DFT results

With PET-OMAD-S (machine-learned potential), we obtain for Ta$_{2}$WMo$_{6}$ [C2/m] an atomic volume of 15.8 Å³/atom.

Calculations on NaFeF3 [Pnma] with HSE06 hybrid DFT yield an atomic volume of 12.4 Å³/atom. Experimentally, NaFeF3 (Cmcm) has a volume of 11.95 Å³/atom (300 K, diffraction).